Calculated properties

monoclinic YB5O9 (yttrium pentaborate) [P21/c] by HSE -> theoretical VBM–CBM gap 7.40 eV
monoclinic KSbI4 [C2/m], +1.5% isotropic strain within the (100) plane by evGW0@r²SCAN (remark: doubtful: the k-points may have missed a band edge, or a crossing of bands) -> theoretical VBM–CBM gap 2.82 eV
Sn0.37Hf0.63Se2 [P-3m1], substitutionally disordered alloy by HSE -> theoretical VBM–CBM gap 0.86 eV
trigonal Ti6O [P-31m], -2.4% isotropic strain within the (11-20) plane by r²SCAN -> theoretical VBM–CBM gap 0.00 eV
tetragonal Sr8As5Br [I-4] by HSE -> theoretical VBM–CBM gap 1.89 eV
cubic AlYCu2 [Fm-3m], at the lattice parameters of AlYAg2 by GGA-PBEsol -> theoretical VBM–CBM gap 0.00 eV
K4Na3AgCl8 [R-3m] by HSE -> theoretical VBM–CBM gap 5.00 eV
cubic perovskite cesium strontium fluoride by HSE -> theoretical VBM–CBM gap 8.39 eV
monoclinic RbHgFe2Cl8 [C2/m] by r²SCAN+U+rVV10 -> theoretical VBM–CBM gap 0.33 eV
marcasite-type NiSe2 [Pnnm] by HSE -> theoretical VBM–CBM gap 1.57 eV
Sr2Fe3O5 [Cmmm], spins alternating (100) planes by GGA-PBEsol -> theoretical VBM–CBM gap 0.00 eV
orthorhombic Sr2Fe2O5 [Pbam] by HSE -> theoretical VBM–CBM gap 3.79 eV [lab value: Sr2Fe2O5 (Ima2): band gap = 2.0 eV (film, optical transmission edge)]
Cu3AuS2 [R-3m] by r²SCAN -> theoretical VBM–CBM gap 1.78 eV
Rb2WI2Cl4 [I4/mmm] by HSE -> theoretical VBM–CBM gap 1.40 eV
MgLa2HfO6 [R-3], on the lattice of MgLa2GeO6 by evGW0@PBEsol -> theoretical VBM–CBM gap 8.35 eV
trigonal Pt2Cd [P-3m1], at the lattice parameters of Pt2Ag by HSE12 -> theoretical VBM–CBM gap 0.00 eV
triclinic C13H8Br2ClNO [P-1] by HSE -> theoretical VBM–CBM gap 2.91 eV
monoclinic RbPb2I4Br [C2/m] by HSE -> theoretical VBM–CBM gap 2.70 eV
sinoite (disilicon dinitride oxide) by GGA-PBE -> theoretical VBM–CBM gap 4.91 eV
orthorhombic MgCu2GeTe4 [Pmm2] by TM -> theoretical VBM–CBM gap 0.00 eV
tetragonal Ti2Co [I4/mmm], external pressure of 8 GPa by DFT-LDA -> theoretical VBM–CBM gap 0.00 eV [lab value: Ti2Co (Fd-3m) at ambient pressure: band gap = 0 eV (a metal, no gap)]
trigonal InAl2P2As [P3m1], at the lattice parameters of GaAl2P2As by ωB97X -> theoretical VBM–CBM gap 6.37 eV
monoclinic Sb4O5Cl2 [P21/c] by HSE -> theoretical VBM–CBM gap 3.52 eV [lab value: band gap = 3.37 eV (monoclinic, powder, UV-vis diffuse reflectance)]
cubic Cu3B7O13Br by HSE -> theoretical VBM–CBM gap 3.13 eV